Computed values

We ran r2SCAN+D3(BJ)-ATM on a neutral Te vacancy (site 2 of 4) in orthorhombic Mg2Zn5Te7 in Imm2, #44 (28 atoms/cell) and found that its computed widest band gap in the vicinity of the Fermi level is 1.766 eV and its computed occupied-unoccupied gap is 1.766 eV.
When rhombohedral InGaZnO4 in R3m, #160 is calculated with vdW-DF3-opt2, the computed widest band gap in the vicinity of the Fermi level is 1.194 eV and the computed occupied-unoccupied gap is 1.194 eV. Experimentally, InGaZnO4 (R-3m) has a band gap of 3.5 eV (single crystal).
When a neutral N vacancy (site 4 of 8) in Y3Sc2In3N8 in Cm (32-atom cell) is calculated with HSE, the computed widest band gap in the vicinity of the Fermi level is 0.992 eV and the computed occupied-unoccupied gap is 0.000 eV.
We ran HISS on Ta substituting for Hf in YAgHfS4 in Imma (12.5% Ta) (remark: doubtful) and found that its computed widest band gap in the vicinity of the Fermi level is 1.311 eV.
When a Cs-for-K substitution in orthorhombic K2NaAlP2 in Ibam, #72 (on 1 of 8 sublattice sites) is calculated with r²SCAN, the computed widest band gap in the vicinity of the Fermi level is 2.009 eV and the computed occupied-unoccupied gap is 2.009 eV.
When an Ag-for-Zn substitution in hexagonal ZnTe in P63mc, #186 (on 1 of 18 sublattice sites) is calculated with HSE, the computed widest band gap in the vicinity of the Fermi level is 2.007 eV and the computed occupied-unoccupied gap is 0.000 eV. In the lab, ZnTe (P63mc) shows a band gap of 2.3 eV (nanostructure, micro-photoluminescence of single nanowires at room temperature).
When a Se-for-Te substitution (next to 2 Au) in monoclinic K2ThAu2Te4 in C2/m, #12 (on 1 of 16 sublattice sites) is calculated with GGA-PBEsol, the computed widest band gap in the vicinity of the Fermi level is 0.779 eV and the computed occupied-unoccupied gap is 0.779 eV.
We ran GW (G₀W₀@r2SCAN) on wolframite-type MgMoO4 in P2/c and found that its computed widest band gap in the vicinity of the Fermi level is 4.240 eV and its computed occupied-unoccupied gap is 4.240 eV. When MgMoO4 (C2/m) is measured, the band gap is 4.97 eV (single crystal, optical absorption edge).
When Bi substituting for Ni (site 1 of 2) in Ni3V2O8 in Cmce (1 in 6) is calculated with HSE, the computed widest band gap in the vicinity of the Fermi level is 2.388 eV, the computed occupied-unoccupied gap is 0.000 eV, the net spin magnetization integrated over the cell is 9 Bohr magnetons and the maximum local spin moment is 1.709 Bohr magnetons. When undoped Ni3V2O8 (Kagome staircase, Cmce) is measured, the band gap is 2.29 eV (single crystal, 300 K, optical absorption).
We ran GGA-PBEsol on monoclinic Sr2SiO4 and found that its computed widest band gap in the vicinity of the Fermi level is 4.578 eV and its computed occupied-unoccupied gap is 4.578 eV.
When a Pb-for-Sn substitution (site 1 of 2) in tetragonal ordered Mg0.5Hg0.5SnAs2 in I-4, #82 (on 1 of 8 sublattice sites) is calculated with MN15, the computed widest band gap in the vicinity of the Fermi level is 1.164 eV and the computed occupied-unoccupied gap is 1.164 eV.
We ran DFT-LDA on a neutral S vacancy (site 1 of 3) in monoclinic Mg2Pb3S3Se2 in Cm, #8 (30 atoms/cell) and found that its computed widest band gap in the vicinity of the Fermi level is 0.264 eV and its computed occupied-unoccupied gap is 0.264 eV.
When a neutral Rb vacancy in tetragonal ordered Cs0.5Rb0.5CaBi in P4mm, #99 (24 atoms/cell) is calculated with r²SCAN, the computed widest band gap in the vicinity of the Fermi level is 1.232 eV and the computed occupied-unoccupied gap is 0.018 eV.
We ran HSE on a neutral Al vacancy (site 2 of 3) in orthorhombic ordered In0.4Al0.6P0.2Sb0.8 in Imm2, #44 (50 atoms/cell) and found that its computed widest band gap in the vicinity of the Fermi level is 0.771 eV and its maximum local spin moment is 0.050 Bohr magnetons.
When an In-for-Cd substitution (site 3 of 4) in monoclinic ordered CdSe0.5Te0.5 in Cm, #8 (on 1 of 16 sublattice sites) is calculated with r²SCAN, the computed widest band gap in the vicinity of the Fermi level is 0.705 eV and the computed occupied-unoccupied gap is 0.000 eV.
We ran HSE on a neutral Se vacancy (site 3 of 3) in rhombohedral Cd6ZnS4Se3 in R3m, #160 (42 atoms/cell) and found that its computed widest band gap in the vicinity of the Fermi level is 1.711 eV and its computed occupied-unoccupied gap is 1.711 eV.
We ran AM05 on a S-for-O substitution (4-fold site) in trigonal BaCa2MgSi2O8 in P-3, #147 (12.5% S doping) and found that its computed widest band gap in the vicinity of the Fermi level is 4.347 eV and its computed occupied-unoccupied gap is 4.347 eV.
When S substituting for Te in Ag3TaSe2Te2 in Cmm2 (1 in 8) is calculated with r²SCAN, the computed widest band gap in the vicinity of the Fermi level is 1.552 eV and the computed occupied-unoccupied gap is 1.552 eV.
When a Nb-for-Ti substitution in tetragonal BaTiN2 in P4/nmm, #129 (on 1 of 8 sublattice sites) is calculated with AM05, the computed widest band gap in the vicinity of the Fermi level is 0.483 eV and the computed occupied-unoccupied gap is 0.000 eV.
We ran r2SCAN+rVV10 on a Cd-for-Bi substitution in triclinic Zn2BiVO6 in P-1, #2 (on 1 of 4 sublattice sites) and found that its computed widest band gap in the vicinity of the Fermi level is 2.561 eV and its computed occupied-unoccupied gap is 0.180 eV. In the lab, undoped Zn2BiVO6 (P-1) shows a band gap of 2.4 eV (powder, diffuse reflectance).
We ran optB88-vdW on a Ru-for-Ge substitution in tetragonal Mg2GeO4 in I41/amd, #141 (on 1 of 4 sublattice sites) (remark: doubtful) and found that its computed widest band gap in the vicinity of the Fermi level is 2.185 eV. In experiments on Mg2GeO4 (spinel, Fd-3m), the optical gap is 5.1 eV (film, spectroscopic ellipsometry).
When Cs substituting for K in K2LiScCl6 in I4/m (1 in 10) is calculated with HSE, the computed widest band gap in the vicinity of the Fermi level is 5.487 eV and the computed occupied-unoccupied gap is 5.487 eV.
We ran evGW0@r2SCAN on an As-for-Sc substitution in wolframite-type ScTaO4 in P2/c, #13 (on 1 of 4 sublattice sites) and found that its computed widest band gap in the vicinity of the Fermi level is 4.519 eV and its computed occupied-unoccupied gap is 4.519 eV.
When a neutral S-on-Hg antisite in Mg3HgS4 in Cmmm (32-atom cell) is calculated with GGA-PBEsol (remark: doubtful), the computed widest band gap in the vicinity of the Fermi level is 0.261 eV.
When Te substituting for S (site 2 of 4) in Hg3Zn4S7 in I-4m2 (1 in 14) is calculated with GGA-PBEsol, the computed widest band gap in the vicinity of the Fermi level is 0.420 eV and the computed occupied-unoccupied gap is 0.420 eV.
We ran HISS on orthorhombic Si2N2O in Cmc21, #36 and found that its computed widest band gap in the vicinity of the Fermi level is 7.508 eV and its computed occupied-unoccupied gap is 7.508 eV.
We ran HISS on a freestanding sheet of CuSO4 (remark: doubtful) and found that its computed widest band gap in the vicinity of the Fermi level is 4.552 eV.
We ran SCAN on Cu3N in Pm-3m and found that its computed widest band gap in the vicinity of the Fermi level is 0.264 eV and its computed occupied-unoccupied gap is 0.264 eV. Experimentally, it has an optical gap of 1.92 eV (anti-ReO3, UV-vis absorption).
When a neutral F vacancy (site 3 of 6) in triclinic NiV2F12 in P-1, #2 (45 atoms/cell) is calculated with HSE (remark: doubtful), the computed widest band gap in the vicinity of the Fermi level is 2.197 eV.
When a neutral O vacancy (site 2 of 5) in monoclinic CrPO5 in Cc, #9 (28 atoms/cell) is calculated with DD-r2SCANH (remark: doubtful), the computed widest band gap in the vicinity of the Fermi level is 2.180 eV.
We ran AM05 on monoclinic CsCOF3 in P21/c, #14 and found that its computed widest band gap in the vicinity of the Fermi level is 6.425 eV and its computed occupied-unoccupied gap is 6.425 eV.
When neutral H in an interstitial position in triclinic InTaOBr4 in P1, #1 (28 atoms/cell) is calculated with HSE, the computed widest band gap in the vicinity of the Fermi level is 1.309 eV and the computed occupied-unoccupied gap is 0.000 eV.